formula	unit cell volume (measured)
NdB2Ru3 (P6/mmm, Z = 1, diffraction)	79.95 Å³, or 13.32 Å³ per atom
IrGe1.5S1.5 (alloy, rhombohedral, R-3, hexagonal axes, Z = 24, hexagonal setting)	1717 Å³, or 17.88 Å³ per atom
CuInTe2 (I-42d, Z = 4)	471.9 Å³, or 29.49 Å³ per atom
RbScO2 (β, P63/mmc, 8 atoms per cell, X-ray diffraction)	117 Å³, or 14.62 Å³ per atom
K3LiSiO4 (P21/c, 72 atoms per cell, diffraction)	1109 Å³, or 15.41 Å³ per atom
HoBRh3 (Pm-3m, Z = 1, diffraction)	71.53 Å³, or 14.31 Å³ per atom
CrSi (P213, Z = 4)	97.78 Å³, or 12.22 Å³ per atom
CaV2CuO7 (P2/c, 66 atoms per cell, diffraction)	902.1 Å³, or 13.67 Å³ per atom
CsSbClF3 (I-42m, Z = 8, single crystal, X-ray diffraction)	1147 Å³, or 23.90 Å³ per atom
Al2W (P6422, Z = 3, X-ray diffraction)	128.6 Å³, or 14.29 Å³ per atom
Rb2Pd3Se4 (orthorhombic Fddd, layered kagome, Fddd, Z = 8, powder XRD)	1907 Å³, or 26.49 Å³ per atom
CaF2 (fcc, Fm-3m, 12 atoms per cell, 298 K)	163.1 Å³, or 13.59 Å³ per atom